Simulation summary

With DFT-r2SCAN, we obtain for Y₃MgZn₂ [P4/mmm] a reflectance dip wavelength of 420 nm and a R at the reflectance dip of 47 %.
With r2SCAN+rVV10, we obtain for SO₃ [P2₁/c] a vibrational free energy F_vib at T = 50 K of 102 meV per atom, a vibrational free energy F_vib at T = 100 K of 100 meV per atom, a vibrational free energy F_vib at T = 200 K of 91 meV per atom, a vibrational free energy F_vib at T = 298 K of 77 meV per atom, a vibrational free energy F_vib at T = 600 K of 2 meV per atom and a vibrational free energy F_vib at T = 1000 K of -147 meV per atom.
With r2SCAN+rVV10, we obtain for NiZrSe5 [I4/mmm] a calculated density of 6.11 g/cm3, an energy above the convex hull of competing phases of 250 meV per atom, a cohesive energy per atom of 4.09 eV per atom and a density of states at the Fermi energy of 0.55 per eV per atom.
With r2SCAN+rVV10, we obtain for C₁₀H₁₀N₄OS [P1̄] a Vzz at the O nucleus of 14.3 ×10²¹ V/m², an EFG asymmetry parameter η at the O site of 0.58, an O NQCC (absolute value) of 8.87 MHz, a highest pure quadrupole resonance frequency of oxygen of 2.52 MHz, a Vzz at the S nucleus of 22.4 ×10²¹ V/m² and an EFG asymmetry parameter η at the S site of 0.46.
Calculations on VFe₄AlSi₂ [R3̄m] (at T = 600 K) with DFT-r2SCAN yield a third- to second-order force ratio F3/F2 in percent at classical thermal displacements of 14, a percentage contribution of four-phonon processes to the scattering of heat-carrying phonons of 13 and a Wigner coherence term as a percentage of total κL of 1.
With DFT-r2SCAN, we obtain for CrPdP [P6̄2m] a d ln M/d ln V of 0.72 and a bulk modulus B of 150 GPa.
Calculations on Sr₂Pd₄AgSn₃ [P4̄m2] with DFT-r2SCAN yield a real relative permittivity (n² − k²) at 633 nm of -8.7 and an Im(ε) at 633 nm of 8.3.
With r2SCAN+rVV10, we obtain for MoNi [P4/mmm] an in-plane ρλ product of 4.947 10⁻¹⁶ Ω m² and an out-of-plane (c-axis) ρλ product of 7.869 10⁻¹⁶ Ω m².
Calculations on LaMg₆Ni₆ [Immm] with DFT-r2SCAN yield a width of the hyperbolic frequency range of 0.00 eV and an avg. Im ε_inter for λ from 800 to 2500 nm of 48.
With r2SCAN+rVV10, we obtain for a random alloy of HgSe0.881Te0.119 [P3221] a mean first-shell distance R for Hg–Se pairs of 2.53 Å and a mean first-shell distance R for Hg–Te pairs of 2.68 Å.
Calculations on Y4CuSn8 [Pmm2] with DFT-r2SCAN yield an unscreened Drude plasma energy of 4.01 eV, an unscreened plasma energy (minimum over polarisation directions) of 2.10 eV, a lowest-energy plasmon of 13.73 eV, a plasmonic quality factor −ε1/ε2 at 633 nm of 0.07, a solar absorptance at zero transmittance of 39 % and a VLT (10 nm film) of 23 %.
With DFT-r2SCAN, we obtain for TiCu₂Zn [F4̄3m] a 450 nm reflectance of 36 %, a 550 nm reflectance of 46 %, a 633 nm reflectance of 45 % and a 650 nm reflectance of 46 %.
With DFT-r2SCAN, we obtain for MgSbAsO₆ [P3̄1c] a band center of the strongest IR absorption of 539 cm⁻¹, an integrated IR intensity (strongest peak) of 2547 km/mol, an IR intensity summed over all modes of 5974 km/mol and a highest polar LO phonon frequency of 755 cm⁻¹.
With spin-polarised G0W0 from HSE06, we obtain for ZrV2O6 [Cm] (start: HSE06) a height of the lowest empty d state above the conduction band bottom from one-shot GW on top of HSE06 of 0.00 eV.
Calculations on C₁₀H₁₂Br₄O [P2₁] with r2SCAN+rVV10 yield a Vzz at the O nucleus of 16.3 ×10²¹ V/m², an EFG asymmetry parameter η at the O site of 0.98, an O NQCC (absolute value) of 10.1 MHz and a highest pure quadrupole resonance frequency of oxygen of 2.68 MHz.
With DFT-r2SCAN, we obtain for In₂AlP₂As [Cm] (constrained to the In₂GaP₂As lattice) a B0 of 71 GPa.
With r2SCAN+D3(BJ), we obtain for CaVI₄ [P2/m] an enthalpy of formation of -1.57 eV per atom.
With DFT-r2SCAN, we obtain for Mg3Ni2RhIn3 [P-62m] an In 5p orbital occupancy per atom of 2.7 and a barycentre of the filled part of the In 5p band referenced to the Fermi energy of -3.22 eV.
Calculations on Cs₂SeS₄ [C2/m] with r2SCAN+rVV10 yield a Vzz at the S nucleus of 22.0 ×10²¹ V/m², an EFG asymmetry parameter η at the S site of 0.81, a S NQCC (absolute value) of 36.8 MHz and a highest pure quadrupole resonance frequency of sulfur of 20.3 MHz.
With r2SCAN+D3(BJ), we obtain for the (010) face of InAl₂NAs₂ [Cm] (film 7.5 angstroms in thickness) a γ_surf of 0.71 J/m².
Calculations on La₂O₂Se [P3̄m1] with r2SCAN+D4 yield a net magnetization of 0.00 μ_B/atom.
Calculations on Ag₂CdSnTe₄ [I4̄2m] with r2SCAN+rVV10 yield a κL along a at 300 K (BTE, r2SCAN) of 0.98 W/(m K), a BTE-calculated b-direction phonon thermal conductivity κph at 300 K in r2SCAN of 0.98 W/(m K), a lattice contribution to the c-axis thermal conductivity at 300 K from Boltzmann transport theory at the r2SCAN level of 0.82 W/(m K), a phonon mean free path at which the normalized cumulative κL reaches 0.5 (BTE with r2SCAN, T = 300 K) of 17.4 nm, an isotropic average of the lattice thermal conductivity tensor at 300 K without isotopic disorder (phonon Boltzmann equation, r2SCAN meta-GGA) of 0.93 W/(m K) and a 4ph scattering rate Γ_4ph normalised by the total rate for heat-carrying modes at 300 K (BTE with r2SCAN force constants) of 36.5 %.
Calculations on YbIrGe [Pnma] with DFT-r2SCAN yield a computed Eg^SOC of 0.00 eV.
Calculations on hole carriers in DyTiO₃Cl [C2/m] with r2SCAN with spin–orbit coupling yield a Seebeck coefficient at 300 K and a carrier concentration of 1e+18 cm⁻³ of 742 μV K⁻¹, a Seebeck coefficient at 300 K and a carrier concentration of 1e+19 cm⁻³ of 544 μV K⁻¹, a Seebeck coefficient at 300 K and a carrier concentration of 1e+20 cm⁻³ of 346 μV K⁻¹ and a Seebeck coefficient at 300 K and a carrier concentration of 1e+21 cm⁻³ of 152 μV K⁻¹.
With r2SCAN+rVV10, we obtain for Sc3Bi2Se [C2/m] a N(EF) of 0.43 per eV per atom.
Calculations on Sn5Ge4C3 [Cm] with DFT-PBEsol yield a lowest zone-centre optic mode frequency (negative when imaginary) of 25.85 cm⁻¹.
With r2SCAN+rVV10, we obtain for the (0001) surface of TlCu3S2 [P-3m1] a γ_surf of 0.30 J/m².
Calculations on SrZn₂P₂ [P3̄m1] with DFT-r2SCAN yield a Frohlich constant for electrons of 0.616, an Eb (electron polaron) of 23 meV, an electron polaron mass of 0.39 m0, a dimensionless Fröhlich hole–phonon coupling constant of 0.536, a hole polaron binding energy of 20 meV and a hole effective mass including the polaron correction of 0.40 m0.
With DFT-PBEsol, we obtain for Ta2CuAl [I4/mmm] a lowest zone-centre optic mode frequency (negative when imaginary) of 110.4 cm⁻¹.
With optPBE-vdW, we obtain for Zr substituting for Hf (6-fold site) in Hf5Si4 [P41212] (1 in 20) (remark: doubtful: it includes the strain energy of another functional's geometry) a substitutional energy of -0.15 eV.
As measured, CsNaS (P4/nmm) has a volume of 30.43 Å³/atom (diffraction). With DFT-HSE06, we obtain for CsNaS [P4/nmm] a volume per atom of 30.4 Å^3/atom.
Calculations on bcc W(110) on zircon-type HfSiO₄(101) with r2SCAN+rVV10 yield a d_min (film–substrate) of 2.22 Å and an interface dipole of 1.98 eV.